Computed values

r2SCAN, harmonic, at constant volume predicts that Li<sub>3</sub>LaBi<sub>2</sub> intermetallic in No. 164 has a C<sub>V</sub>(298 K) from r2SCAN harmonic phonons of 138.0 J/(mol K). r2SCAN, harmonic, at constant volume predicts that Al<sub>2</sub>O<sub>3</sub> (aluminum oxide) in No. 36 has a C<sub>V</sub>(298 K) from r2SCAN harmonic phonons of 79.5 J/(mol K). In experiments on Al2O3 (phase not stated), the heat capacity is 80 J/(mol K) (ceramic). r2SCAN+rVV10, harmonic, at constant volume gives Fr2Ac3SbPo4 in R-3m a C<sub>V</sub>(298 K) from r2SCAN harmonic phonons of 247 J/(mol K). r2SCAN, harmonic, at constant volume predicts that RbSr<sub>3</sub>BiO<sub>6</sub> (rubidium strontium bismuth oxide) in No. 167 (element: Sr) has a C<sub>V</sub>(298 K) from r2SCAN harmonic phonons of 238 J/(mol K). r2SCAN+rVV10, harmonic, at constant volume predicts that Ta2BSe2 in P-3m1 has a C<sub>V</sub>(298 K) from r2SCAN harmonic phonons of 106.5 J/(mol K). r2SCAN, harmonic, at constant volume predicts that Pd2Au in Pnma (element: Au) has a C<sub>V</sub>(298 K) from r2SCAN harmonic phonons of 72.3 J/(mol K). r2SCAN, harmonic, at constant volume gives BaPbHgF6 in P-6 a C<sub>V</sub>(298 K) from r2SCAN harmonic phonons of 209.7 J/(mol K). r2SCAN, harmonic, at constant volume gives SrScO(BO<sub>3</sub>) in No. 62 a C<sub>V</sub>(298 K) from r2SCAN harmonic phonons of 121.8 J/(mol K). r2SCAN+D4, harmonic, at constant volume gives HgV<sub>2</sub>O<sub>6</sub> (mercury vanadium oxide) in No. 12 a C<sub>V</sub>(298 K) from r2SCAN harmonic phonons of 165.6 J/(mol K). r2SCAN+rVV10, harmonic, at constant volume gives ordered K<sub>0.5</sub>Na<sub>0.5</sub>AlSe<sub>2</sub> in No. 97 (element: Na) a C<sub>V</sub>(298 K) from r2SCAN harmonic phonons of 92.4 J/(mol K). r2SCAN, harmonic, at constant volume predicts that Cs<sub>2</sub>TlIrBr<sub>6</sub> (cesium thallium iridium bromide) in No. 225 (element: Cs) has a C<sub>V</sub>(298 K) from r2SCAN harmonic phonons of 244 J/(mol K). r2SCAN+rVV10, harmonic, at constant volume predicts that antiperovskite La<sub>3</sub>SnC has a C<sub>V</sub>(298 K) from r2SCAN harmonic phonons of 119.0 J/(mol K). r2SCAN, harmonic, at constant volume gives LiBF<sub>4</sub> in No. 141 a C<sub>V</sub>(298 K) from r2SCAN harmonic phonons of 105.6 J/(mol K). r2SCAN, harmonic, at constant volume predicts that ordered LaI<sub>0.5</sub>Cl<sub>0.5</sub>O<sub>3</sub> in No. 18 (element: I) has a C<sub>V</sub>(298 K) from r2SCAN harmonic phonons of 98.5 J/(mol K). r2SCAN, harmonic, at constant volume predicts that Sr<sub>2</sub>BeN<sub>2</sub> (strontium beryllium nitride) in No. 139 has a C<sub>V</sub>(298 K) from r2SCAN harmonic phonons of 98.0 J/(mol K). r2SCAN, harmonic, at constant volume predicts that LiBaSb in P63/mmc has a C<sub>V</sub>(298 K) from r2SCAN harmonic phonons of 70.2 J/(mol K). r2SCAN, harmonic, at constant volume gives Li2O2 in P-62m a C<sub>V</sub>(298 K) from r2SCAN harmonic phonons of 73.2 J/(mol K). Experiment gives Li2O2 (P63/mmc) a heat capacity of 70.6 J/(mol K) (298 K). r2SCAN+rVV10, harmonic, at constant volume predicts that IO<sub>2</sub> in No. 14 has a C<sub>V</sub>(298 K) from r2SCAN harmonic phonons of 2.38 k_B per atom. r2SCAN+rVV10, harmonic, at constant volume predicts that AcSBr in No. 166 has a C<sub>V</sub>(298 K) from r2SCAN harmonic phonons of 71.7 J/(mol K). r2SCAN, harmonic, at constant volume predicts that LaCu<sub>2</sub>In intermetallic in No. 225 has a C<sub>V</sub>(298 K) from r2SCAN harmonic phonons of 97.6 J/(mol K). r2SCAN, harmonic, at constant volume predicts that CaTiO<sub>3</sub> (calcium titanium oxide) in No. 161 has a C<sub>V</sub>(298 K) from r2SCAN harmonic phonons of 96.5 J/(mol K). Experiment gives CaTiO3 (Pnma) a heat capacity of 97.65 J/(mol K) (298.15 K, evaluated compilation). r2SCAN, harmonic, at constant volume predicts that HfNiH<sub>3</sub> (hafnium nickel hydride) in No. 63 has a C<sub>V</sub>(298 K) from r2SCAN harmonic phonons of 59.0 J/(mol K). r2SCAN, harmonic, at constant volume gives cubic double perovskite Sr<sub>2</sub>AlNbO<sub>6</sub> a C<sub>V</sub>(298 K) from r2SCAN harmonic phonons of 192 J/(mol K). r2SCAN, harmonic, at constant volume gives ZnSe (zinc selenide) a C<sub>V</sub>(298 K) from r2SCAN harmonic phonons of 47.2 J/(mol K). In experiments on ZnSe (F-43m), the heat capacity is 49 J/(mol K) (300 K). r2SCAN, harmonic, at constant volume gives RbNa3Mg4F12 in R3 a C<sub>V</sub>(298 K) from r2SCAN harmonic phonons of 426 J/(mol K). r2SCAN, harmonic, at constant volume gives NaLiMoO<sub>4</sub> (sodium lithium molybdenum oxide) in No. 91 (element: Li) a C<sub>V</sub>(298 K) from r2SCAN harmonic phonons of 133.7 J/(mol K). r2SCAN, harmonic, at constant volume gives K<sub>2</sub>Na<sub>2</sub>BaSb<sub>2</sub> (potassium sodium barium antimonide) in No. 166 (element: Ba) a C<sub>V</sub>(298 K) from r2SCAN harmonic phonons of 170.8 J/(mol K). r2SCAN+rVV10, harmonic, at constant volume gives Rb<sub>2</sub>K<sub>2</sub>MgP<sub>2</sub> (rubidium potassium magnesium phosphide) in No. 166 (element: K) a C<sub>V</sub>(298 K) from r2SCAN harmonic phonons of 166.6 J/(mol K). r2SCAN, harmonic, at constant volume predicts that PbCl<sub>2</sub> (lead chloride) in No. 225 has a C<sub>V</sub>(298 K) from r2SCAN harmonic phonons of 72.9 J/(mol K). Experimentally, PbCl2 (Pnma) has a heat capacity of 77.1 J/(mol K) (298 K). r2SCAN, harmonic, at constant volume predicts that Tl<sub>3</sub>NbSe<sub>4</sub> (thallium niobium selenide) in No. 217 (element: Tl) has a C<sub>V</sub>(298 K) from r2SCAN harmonic phonons of 192.8 J/(mol K). r2SCAN, harmonic, at constant volume predicts that CuBeSi (copper beryllium silicide) in No. 216 has a C<sub>V</sub>(298 K) from r2SCAN harmonic phonons of 63.6 J/(mol K). r2SCAN, harmonic, at constant volume predicts that Ruddlesden–Popper antiperovskite Li<sub>7</sub>O<sub>2</sub>Br<sub>3</sub> has a C<sub>V</sub>(298 K) from r2SCAN harmonic phonons of 252 J/(mol K).